Computed values

Calculations on Ga1 Li2 Rh1 (No. 216) with PBEsol+DMFT yield an electronic heat capacity coefficient γ of 3.156 mJ/(mol K²). With r2SCAN, we obtain for Ni1 Zn5 (No. 38) an energy above hull of 74 meV/atom, a cohesive energy of 2.10 eV/atom, a states at Fermi level of 0.32 per eV per atom, an unenhanced Sommerfeld coefficient of 4.44 mJ/(mol K²) and a density of 8.10 g/cm³. Calculations on BiNiIn2O6 (R3) with r²SCAN+U yield a vibrational entropy (50 K) of 17 J/(mol K), a vibrational entropy (100 K) of 60 J/(mol K), a vibrational entropy (200 K) of 152 J/(mol K), a vibrational entropy (298 K) of 228 J/(mol K), a vibrational entropy (600 K) of 386 J/(mol K) and a vibrational entropy (1000 K) of 509 J/(mol K). With r2SCAN, we obtain for CaMg3(CO3)4 (R32) an isochoric heat capacity (50 K) of 34 J/(mol K), an isochoric heat capacity (100 K) of 118 J/(mol K), an isochoric heat capacity (200 K) of 236 J/(mol K), an isochoric heat capacity (298 K) of 302 J/(mol K), an isochoric heat capacity (600 K) of 408 J/(mol K) and an isochoric heat capacity (1000 K) of 458 J/(mol K). Calculations on Co5 Ni1 Pd2 (No. 160) with PBEsol+DMFT yield an electronic heat capacity coefficient γ of 145.04 mJ/(mol K²). With r2SCAN, we obtain for In1 Pd1 Rh1 Sn1 (No. 216) an energy above hull of 118 meV/atom, a cohesive energy of 4.21 eV/atom, a states at Fermi level of 0.43 per eV per atom, an unenhanced Sommerfeld coefficient of 4.08 mJ/(mol K²), a density of 10.66 g/cm³ and a formation energy with spin-orbit coupling of -0.407 eV/atom. With r2SCAN, we obtain for Co1 Fe1 (No. 164) an energy above hull of 53 meV/atom, a cohesive energy of 4.86 eV/atom, a states at Fermi level of 0.42 per eV per atom, an unenhanced Sommerfeld coefficient of 1.98 mJ/(mol K²) and a density of 8.37 g/cm³. Measurements on Co1 Fe1 (wairauite, Pm-3m) find a density of 8.23 g/cm³ (calculated from X-ray cell). With r2SCAN, we obtain for Ru7 Ta1 (No. 187) a heat capacity at constant pressure at 300 K of 195.2 J/(mol K), a specific heat at 300 K of 0.220 J/(g K) and an electrons part of heat capacity of 5.6 J/(mol K). Calculations on Ni1 Sc3 Si3 (No. 12) with r²SCAN, quasi-harmonic to first order, at constant pressure, with the electrons' part, if any yield a heat capacity at constant pressure at 300 K by r2SCAN of 158.9 J/(mol K). Calculations on Bi3 Y4 (No. 220) with r²SCAN+rVV10 yield an energy above hull of 37 meV/atom, a cohesive energy of 4.53 eV/atom, a states at Fermi level of 0.30 per eV per atom, an unenhanced Sommerfeld coefficient of 4.90 mJ/(mol K²), a density of 7.95 g/cm³ and a formation energy with spin-orbit coupling of -0.933 eV/atom. With r2SCAN, we obtain for ordered SrIn₁.₅Al₀.₅ (No. 8) an energy above hull of 21 meV/atom, a cohesive energy of 2.92 eV/atom, a states at Fermi level of 0.26 per eV per atom, an unenhanced Sommerfeld coefficient of 1.83 mJ/(mol K²) and a density of 5.29 g/cm³. Calculations on B1 La1 Pt4 (No. 191) with r2SCAN yield an energy above hull of 3 meV/atom, a cohesive energy of 6.36 eV/atom, a states at Fermi level of 0.28 per eV per atom, an unenhanced Sommerfeld coefficient of 3.96 mJ/(mol K²), a density of 15.39 g/cm³ and a formation energy with spin-orbit coupling of -0.853 eV/atom. Calculations on Ni1 Rh3 (No. 69) with PBEsol+DMFT yield an electronic heat capacity coefficient γ of 23.056 mJ/(mol K²). Calculations on ordered Ta₀.₅Nb₀.₅Co₂ (No. 216) with r2SCAN yield an energy above hull of 24 meV/atom, a cohesive energy of 5.64 eV/atom, a states at Fermi level of 0.63 per eV per atom, an unenhanced Sommerfeld coefficient of 4.44 mJ/(mol K²), a density of 10.93 g/cm³ and a formation energy with spin-orbit coupling of -0.089 eV/atom. With r2SCAN, we obtain for ordered SrPt₃Sn₀.₅Si₀.₅ (No. 12) an energy above hull of 84 meV/atom, a cohesive energy of 5.35 eV/atom, a states at Fermi level of 0.28 per eV per atom, an unenhanced Sommerfeld coefficient of 3.30 mJ/(mol K²), a density of 11.48 g/cm³ and a formation energy with spin-orbit coupling of -0.749 eV/atom. With r²SCAN+rVV10, we obtain for amorphous Ta₀.₆₅Sc₀.₃₅O₂.₁₅ (remark: a learned potential made the glass) a vibrational entropy at 300 K of 2.35 k_B per atom and a zero-point energy of 71.2 meV/atom. With r2SCAN, we obtain for SrAu2In6 (P4/mmm) an energy above hull of 102 meV/atom, a cohesive energy of 2.88 eV/atom, a states at Fermi level of 0.43 per eV per atom, an unenhanced Sommerfeld coefficient of 9.18 mJ/(mol K²), a density of 8.52 g/cm³ and a formation energy with spin-orbit coupling of -0.327 eV/atom. Calculations on galena (PbS) with PBEsol yield a mean linear thermal expansion coefficient at 300 K of 19.78 10⁻⁶/K, a mean Grüneisen parameter at 300 K of 2.302, a heat capacity at constant pressure at 300 K of 50.32 J/(mol K) and an entropy at 298.15 K of 89.58 J/(mol K). When it is measured, the linear thermal expansion coefficient is 20.3 10⁻⁶/K (cubic), the Grüneisen parameter is 2 (NaCl type), the heat capacity is 49.5 J/(mol K) (298 K) and the standard entropy is 91.2 J/(mol K) (298.15 K, evaluated compilation). Calculations on Al1 Mo1 Si1 (No. 153) with r²SCAN, harmonic yield a ratio of the lowest phonon gap's upper edge to its lower (1 if there is no gap) by r2SCAN of 1, a zero-point energy by r2SCAN of 51.0 meV per atom and a vibrational entropy at 298 K by r2SCAN of 63.9 J/(mol K). With r2SCAN, we obtain for Mg1 Pd8 Zn2 (No. 12) an energy above hull of 18 meV/atom, a cohesive energy of 3.83 eV/atom, a states at Fermi level of 0.45 per eV per atom, an unenhanced Sommerfeld coefficient of 11.8 mJ/(mol K²) and a density of 10.32 g/cm³. Calculations on Co4 Ir9 Nb11 (No. 65) with r2SCAN yield an energy above hull of 25 meV/atom, a cohesive energy of 6.86 eV/atom, a states at Fermi level of 0.47 per eV per atom, an unenhanced Sommerfeld coefficient of 26.4 mJ/(mol K²), a density of 13.65 g/cm³ and a formation energy with spin-orbit coupling of -0.449 eV/atom. With r2SCAN, we obtain for Ca4GaBi (C2/c) an energy above hull of 56 meV/atom, a cohesive energy of 2.86 eV/atom, a states at Fermi level of 0.18 per eV per atom, an unenhanced Sommerfeld coefficient of 2.52 mJ/(mol K²), a density of 3.66 g/cm³ and a formation energy with spin-orbit coupling of -0.605 eV/atom. Calculations on Cu5 In1 Zn4 (No. 123) with r2SCAN yield an energy above hull of 35 meV/atom, a cohesive energy of 2.84 eV/atom, a states at Fermi level of 0.22 per eV per atom, an unenhanced Sommerfeld coefficient of 5.1 mJ/(mol K²) and a density of 8.69 g/cm³. With r²SCAN+rVV10, we obtain for Ba10As4O3 (I4/mmm) an energy above hull of 61 meV/atom, a cohesive energy of 4.29 eV/atom, a states at Fermi level of 0.45 per eV per atom, an unenhanced Sommerfeld coefficient of 17.9 mJ/(mol K²) and a density of 5.51 g/cm³.